Computed values

Cu2C4N2H4SI2 (P-1) / r2SCAN+rVV10 / V/N: 14.9 A^3/atom [lab value: volume = 14.97 Å³/atom (100 K, diffraction)]
Zr<sub>3</sub>TiO<sub>8</sub> (I-42m, #121) / r²SCAN / V/N: 11.1 A^3/atom
CdO (Fm-3m), -2.25% biaxial strain in the (110) plane / r²SCAN / V/N: 12.8 A^3/atom [lab value: unstrained CdO (Fm-3m): volume = 12.94 Å³/atom (diffraction)]
ZnS (zinc(II) sulfide) (P3m1, #156) / PBEsol / V/N: 19.2 A^3/atom [lab value: ZnS (8-layer polytype, P63mc): volume = 19.71 Å³/atom (diffraction)]
K<sub>2</sub>Na<sub>3</sub>H<sub>5</sub> (C2/m, #12) / BEEF-vdW / V/N: 18.0 A^3/atom
ScNbBi (I4/mmm, #139) / r²SCAN / V/N: 22.3 A^3/atom
Mg<sub>2</sub>RuGa (P6<sub>3</sub>/mmc, #194) / PET-OMAD-S (machine-learned potential) / V/N: 17.3 A^3/atom
Mn<sub>2</sub>CoO<sub>6</sub> (C2/m, #12) / r2SCAN+rVV10 (remark: not the ground state) / V/N: 10.2 A^3/atom
YV<sub>0.25</sub>Cr<sub>0.75</sub>O<sub>3</sub> (Pnma, #62), substitutionally disordered alloy / r2SCAN+U / V/N: 11.0 A^3/atom
Ta<sub>2</sub>VCN<sub>2</sub> (Pm, #6) / r2SCAN+SOC / V/N: 10.9 A^3/atom
Ba2TiSiP4 (P-4m2) / r²SCAN / V/N: 24.2 A^3/atom
Co<sub>5</sub>Ni<sub>2</sub>Ga (Amm2, #38) / r²SCAN / V/N: 11.0 A^3/atom
Li<sub>2</sub>BiIO<sub>5</sub> (P3, #143) / r²SCAN / V/N: 14.3 A^3/atom
Y<sub>2</sub>VTe<sub>5</sub> (P-1, #2) / r2SCAN+rVV10 / V/N: 30.1 A^3/atom
CdHg<sub>2</sub>BeTe<sub>4</sub> (I-4, #82) / SG4 / V/N: 30.7 A^3/atom
MnAu<sub>5</sub>Sb (P4/mmm, #123) / MACE-MPA-0 (machine-learned potential) / V/N: 20.2 A^3/atom